Simulation summary

formula; space group; system; method; remark; result; experimental value
HfV3In2C2; P3m1; -; PET-OMAD-S (machine-learned potential); -; bulk modulus B_0 138 GPa; -
CsTlHfCl6; P-31c; -; r²SCAN+rVV10; -; "Cl quadrupolar coupling constant C_Q (absolute value) 11.9 MHz; highest ν_NQR(Cl) 6.06 MHz"; -
Hf2TeSeH2Br2; Pm; -; SevenNet-l3i5+D3(BJ) (machine-learned potential); without LO-TO splitting; top zone-centre optical mode 1540 cm⁻¹; -
AgCuZrSe3; Cmcm; -; r2SCAN; -; "main component V_zz of the EFG tensor at Ag -1.84 ×10²¹ V/m²; η_Q(Ag) 0.87; main component V_zz of the EFG tensor at Cu -0.46 ×10²¹ V/m²; η_Q(Cu) 0.78; Cu quadrupolar coupling constant C_Q (absolute value) 2.46 MHz; highest ν_NQR(Cu) 1.35 MHz"; -
Cd2P3Cl; C2/c; -; r²SCAN shifted to the HSE06 gap; -; "computed absorption threshold measured from the band-gap energy 0.63 eV; direct absorption edge (α = 10 μm⁻¹) 2.99 eV; 589 nm absorption coefficient due to k-conserving transitions 0.00 per μm; limiting efficiency of a 0.5-micrometre-thick solar cell based on the direct absorption spectrum 9.1 %"; -
AgSi2BP4; I-42m; -; HSE06+D3; -; "computed minimum vertical gap between the valence and conduction bands 1.62 eV; computed E_g (with SOC) 1.45 eV; mass density 3.79 g/cc; formation energy with respect to competing phases 103 meV atom⁻¹"; -
SmMn7O12; Im-3; -; HSE06; 4f levels left out; computed spin-resolved band gap (one channel) 5.11 eV; -
CaYPd5Ge2; P4/mmm; -; r2SCAN; -; "4d orbital population per Y atom (occupied states) 1.8; centre of gravity of the occupied Y 4d states with respect to the Fermi energy -2.80 eV; 4d orbital population per Pd atom (occupied states) 9.4; centre of gravity of the occupied Pd 4d states with respect to the Fermi energy -3.01 eV; 4s orbital population per Ge atom (occupied states) 1.3; centre of gravity of the occupied Ge 4s states with respect to the Fermi energy -9.50 eV"; -
YTeCl; Pmmn; -; r²SCAN+rVV10; -; "energy above hull (E_hull) 44 meV atom⁻¹; cohesive energy 4.81 eV/atom; mass density 4.24 g/cc; ΔH_f (incl. SOC) -2.089 eV/atom"; -
ringwoodite (Mg2SiO4); -; Mg vacancy, in the growth limit that most favours this defect; r²SCAN with HSE06 band edges; -; formation energy for E_F in the middle of the band gap 1.03 eV; -
Pb4CdSTe4; R-3m; -; PBEsol; -; lowest Γ-point phonon frequency excluding acoustic modes (imaginary reported as negative) 32.12 cm⁻¹; -
K3As2Te4; P2_1/c; (011) facet; r2SCAN; -; surface ionisation energy 3.85 eV; -
Sc4Ru3Pt; R-3m; -; r2SCAN; -; enthalpy of formation -0.83 eV/atom; -
SrEu2NpO6; C2/m; -; r²SCAN+U; -; "minimum neptunium–oxygen bond distance d_min 2.14 angstrom; minimum europium–oxygen bond distance d_min 2.37 angstrom; minimum strontium–oxygen bond distance d_min 2.40 angstrom"; -
Sc4CN; C2/m; (010) facet, 8.1 Å slab; r2SCAN; -; "average nearest-neighbor distance ⟨d_NN⟩ 2.148 angstrom; film thickness (nucleus to nucleus) 6.598 angstrom; shortest interatomic distance d_min 2.031 angstrom"; -
A15 Nb3Pt; Pm-3n; (110)-plane biaxial strain: -1%; r2SCAN; -; mean atomic volume 17.1 Å3/atom; unstrained Nb3Pt (Pm-3n): volume 16.96 Å³/atom (diffraction)